{"compound": "Ga4CdP4S", "space_group": "R3m, No. 160", "method": "DFT-r2SCAN", "C_v(50 K) [J/(mol K)]": 54, "C_v(100 K) [J/(mol K)]": 117, "C_v(200 K) [J/(mol K)]": 192, "C_v(298 K) [J/(mol K)]": 220, "C_v(600 K) [J/(mol K)]": 241, "C_v(1000 K) [J/(mol K)]": 247}
{"compound": "hcp ruthenium metal (Ru)", "method": "DFT-r2SCAN", "heat capacity C_p at 300 K [J/(mol K)]": 23.9, "mass-specific heat capacity at 300 K [J/g·K]": 0.236, "molar electronic heat capacity C_e [J/(mol K)]": 0.5, "experimental value": "heat capacity 24.06 J/(mol K) (hcp, 298 K)"}
{"compound": "SnInPd2Ba", "space_group": "P4/nmm, No. 129", "method": "DFT-r2SCAN", "ΔE_hull [meV atom⁻¹]": 6, "cohesive energy [eV per atom]": 3.90, "density of states at the Fermi level [per eV per atom]": 0.64, "bare linear specific-heat coefficient γ_b [mJ/(mol K²)]": 7.50, "density [g cm⁻³]": 7.87, "DFT+SOC formation energy [eV per atom]": -0.721}
{"compound": "CoPdSb4", "space_group": "P21/c, No. 14", "method": "PBEsol+DMFT", "Sommerfeld coefficient [mJ/(mol K²)]": 9.072}
{"compound": "FrGdCuS3", "space_group": "Cmcm", "method": "r2SCAN+rVV10", "ΔE_hull [meV atom⁻¹]": 30, "density of states at the Fermi level [per eV per atom]": 0.40, "bare linear specific-heat coefficient γ_b [mJ/(mol K²)]": 5.70, "density [g cm⁻³]": 5.53}
{"compound": "C5H5BF4KNO", "space_group": "Pbcm, No. 57", "method": "r2SCAN+rVV10", "vib. entropy (50 K) [J/(mol K)]": 41, "vib. entropy (100 K) [J/(mol K)]": 101, "vib. entropy (200 K) [J/(mol K)]": 198, "vib. entropy (298 K) [J/(mol K)]": 277, "vib. entropy (600 K) [J/(mol K)]": 468, "vib. entropy (1000 K) [J/(mol K)]": 646}
{"compound": "IrV3Zr2", "space_group": "P63/mmc, No. 194", "method": "DFT-r2SCAN", "ΔE_hull [meV atom⁻¹]": 26, "cohesive energy [eV per atom]": 5.87, "density of states at the Fermi level [per eV per atom]": 0.76, "bare linear specific-heat coefficient γ_b [mJ/(mol K²)]": 10.74, "density [g cm⁻³]": 8.85, "DFT+SOC formation energy [eV per atom]": -0.456}
{"compound": "Ga2Ag9La3", "space_group": "Immm, No. 71", "method": "DFT-r2SCAN", "ΔE_hull [meV atom⁻¹]": 91, "cohesive energy [eV per atom]": 3.35, "density of states at the Fermi level [per eV per atom]": 0.52, "bare linear specific-heat coefficient γ_b [mJ/(mol K²)]": 17.1, "density [g cm⁻³]": 8.32}
{"compound": "FeSn2", "space_group": "I4/mcm", "method": "PBEsol+DMFT", "Sommerfeld coefficient [mJ/(mol K²)]": 42.75}
{"compound": "Al5Ni2IrRu2", "space_group": "P4mm, No. 99", "method": "PBEsol+DMFT", "Sommerfeld coefficient [mJ/(mol K²)]": 9.61}
{"compound": "PtNiBa2Ge6", "space_group": "Amm2, No. 38", "method": "PBEsol+DMFT", "Sommerfeld coefficient [mJ/(mol K²)]": 8.88}
{"compound": "In3CuRh2", "space_group": "Cmmm, No. 65", "method": "PBEsol+DMFT", "Sommerfeld coefficient [mJ/(mol K²)]": 5.940}
{"compound": "Pd6In5Sn", "space_group": "Cmmm", "method": "DFT-r2SCAN", "ΔE_hull [meV atom⁻¹]": 35, "cohesive energy [eV per atom]": 3.85, "density of states at the Fermi level [per eV per atom]": 0.32, "bare linear specific-heat coefficient γ_b [mJ/(mol K²)]": 9.1, "density [g cm⁻³]": 10.46, "DFT+SOC formation energy [eV per atom]": -0.522}
{"compound": "Rh5CoNb2", "space_group": "Amm2, No. 38", "method": "DFT-r2SCAN", "ΔE_hull [meV atom⁻¹]": 11, "cohesive energy [eV per atom]": 6.08, "density of states at the Fermi level [per eV per atom]": 0.55, "bare linear specific-heat coefficient γ_b [mJ/(mol K²)]": 10.32, "density [g cm⁻³]": 11.11}
{"compound": "AuGe2", "space_group": "Pnnm, No. 58", "method": "DFT-r2SCAN", "ΔE_hull [meV atom⁻¹]": 83, "cohesive energy [eV per atom]": 3.64, "density of states at the Fermi level [per eV per atom]": 0.26, "bare linear specific-heat coefficient γ_b [mJ/(mol K²)]": 1.83, "density [g cm⁻³]": 9.53, "DFT+SOC formation energy [eV per atom]": 0.054}
{"compound": "rock-salt vanadium monocarbide", "method": "PBEsol with the coupling to phonons", "Sommerfeld coefficient [mJ/(mol K²)]": 4.67, "experimental value": "Sommerfeld coefficient 3.14 mJ/(mol K²) (nearly stoichiometric, composition closest to 1:1)"}
{"compound": "Ga2InGe", "space_group": "R-3m, No. 166", "method": "DFT-r2SCAN", "ΔE_hull [meV atom⁻¹]": 125, "cohesive energy [eV per atom]": 2.86, "density of states at the Fermi level [per eV per atom]": 0.43, "bare linear specific-heat coefficient γ_b [mJ/(mol K²)]": 4.08, "density [g cm⁻³]": 6.32}
{"compound": "Rh2Ni", "space_group": "Immm", "method": "PET-OMAD-S (machine-learned potential)", "softest optical mode frequency at q = 0 (negative if unstable) [cm⁻¹]": 162.5, "orientation-averaged linear thermal expansion coefficient α_L(300 K) [10⁻⁶/K]": 7.977, "thermodynamic Grüneisen parameter γ_th at 300 K": 2.002, "heat capacity at 300 K under constant pressure [J/(mol K)]": 70.83, "absolute entropy at 298.15 K [J/(mol K)]": 88.29}
{"compound": "PaCuTlTe4", "space_group": "P21/m, No. 11", "method": "r2SCAN+rVV10", "ΔE_hull [meV atom⁻¹]": 0.0, "cohesive energy [eV per atom]": 3.95, "density of states at the Fermi level [per eV per atom]": 0.19, "bare linear specific-heat coefficient γ_b [mJ/(mol K²)]": 3.08, "density [g cm⁻³]": 8.05, "DFT+SOC formation energy [eV per atom]": -0.602}
{"compound": "LaPt4Ge12", "space_group": "Im-3", "method": "DFT-r2SCAN", "ΔE_hull [meV atom⁻¹]": 10, "cohesive energy [eV per atom]": 4.72, "density of states at the Fermi level [per eV per atom]": 0.59, "bare linear specific-heat coefficient γ_b [mJ/(mol K²)]": 23.6, "density [g cm⁻³]": 9.16, "DFT+SOC formation energy [eV per atom]": -0.411, "experimental value": "Sommerfeld coefficient 80.1 mJ/(mol K²) (by relaxation calorimetry, on a polycrystal)"}
{"compound": "Cr2Rh3Pt3", "space_group": "Pmmm", "method": "DFT-r2SCAN", "ΔE_hull [meV atom⁻¹]": 10, "cohesive energy [eV per atom]": 5.31, "density of states at the Fermi level [per eV per atom]": 1.07, "bare linear specific-heat coefficient γ_b [mJ/(mol K²)]": 20.16, "density [g cm⁻³]": 14.58, "DFT+SOC formation energy [eV per atom]": -0.260}
{"compound": "NbHf3C2N2", "space_group": "P4/mmm, No. 123", "method": "PBEsol+DMFT", "Sommerfeld coefficient [mJ/(mol K²)]": 5.952}
{"compound": "BiLa4Se3", "space_group": "I4/mmm, No. 139", "method": "r2SCAN+rVV10", "ΔE_hull [meV atom⁻¹]": 44, "cohesive energy [eV per atom]": 5.43, "density of states at the Fermi level [per eV per atom]": 0.56, "bare linear specific-heat coefficient γ_b [mJ/(mol K²)]": 10.48, "density [g cm⁻³]": 6.86, "DFT+SOC formation energy [eV per atom]": -1.985}
{"compound": "WNb(001) surface", "space_group": "P4/nmm, No. 129", "system": "6.5 Å thick film", "method": "PBEsol+DMFT", "Sommerfeld coefficient [mJ/(mol K²)]": 8.948}
{"compound": "HfLaP2", "space_group": "R-3m, No. 166", "method": "DFT-r2SCAN", "ΔE_hull [meV atom⁻¹]": 26, "cohesive energy [eV per atom]": 5.87, "density of states at the Fermi level [per eV per atom]": 0.36, "bare linear specific-heat coefficient γ_b [mJ/(mol K²)]": 3.44, "density [g cm⁻³]": 7.14, "DFT+SOC formation energy [eV per atom]": -1.601}
{"compound": "GeSi3", "space_group": "P2/m", "method": "PET-OMAD-S (machine-learned potential)", "softest optical mode frequency at q = 0 (negative if unstable) [cm⁻¹]": 74.70, "orientation-averaged linear thermal expansion coefficient α_L(300 K) [10⁻⁶/K]": 3.237, "thermodynamic Grüneisen parameter γ_th at 300 K": 0.476, "heat capacity at 300 K under constant pressure [J/(mol K)]": 83.68, "absolute entropy at 298.15 K [J/(mol K)]": 91.20}
{"compound": "Sn2TlBr5", "space_group": "I4/mcm, No. 140", "method": "r2SCAN+rVV10", "C_v(50 K) [J/(mol K)]": 132.0, "C_v(100 K) [J/(mol K)]": 176.0, "C_v(200 K) [J/(mol K)]": 192.8, "C_v(298 K) [J/(mol K)]": 196.8, "C_v(600 K) [J/(mol K)]": 198.4, "C_v(1000 K) [J/(mol K)]": 199.2}
{"compound": "RuScNa2O6", "space_group": "Fm-3m, No. 225", "method": "PBEsol+DMFT", "Sommerfeld coefficient [mJ/(mol K²)]": 10.53}
{"compound": "GaPd14Mg", "space_group": "P4/mmm, No. 123", "method": "DFT-r2SCAN", "ΔE_hull [meV atom⁻¹]": 16, "cohesive energy [eV per atom]": 4.12, "density of states at the Fermi level [per eV per atom]": 1.13, "bare linear specific-heat coefficient γ_b [mJ/(mol K²)]": 42.7, "density [g cm⁻³]": 11.05}
{"compound": "AgLa3GeS7", "space_group": "P63, No. 173", "method": "DFT-r2SCAN", "vib. entropy (50 K) [J/(mol K)]": 42, "vib. entropy (100 K) [J/(mol K)]": 131, "vib. entropy (200 K) [J/(mol K)]": 282, "vib. entropy (298 K) [J/(mol K)]": 388, "vib. entropy (600 K) [J/(mol K)]": 588, "vib. entropy (1000 K) [J/(mol K)]": 738}
{"compound": "hexagonal perovskite rubidium magnesium hydride (RbMgH3)", "space_group": "P63/mmc, No. 194", "method": "DFT-r2SCAN", "vib. entropy (50 K) [J/(mol K)]": 9.5, "vib. entropy (100 K) [J/(mol K)]": 27.0, "vib. entropy (200 K) [J/(mol K)]": 56.5, "vib. entropy (298 K) [J/(mol K)]": 81.0, "vib. entropy (600 K) [J/(mol K)]": 142.0, "vib. entropy (1000 K) [J/(mol K)]": 198.0}
{"compound": "double perovskite strontium yttrium ruthenate (Sr2YRuO6)", "method": "DFT-r2SCAN", "vib. entropy (50 K) [J/(mol K)]": 16, "vib. entropy (100 K) [J/(mol K)]": 61, "vib. entropy (200 K) [J/(mol K)]": 153, "vib. entropy (298 K) [J/(mol K)]": 227, "vib. entropy (600 K) [J/(mol K)]": 382, "vib. entropy (1000 K) [J/(mol K)]": 505}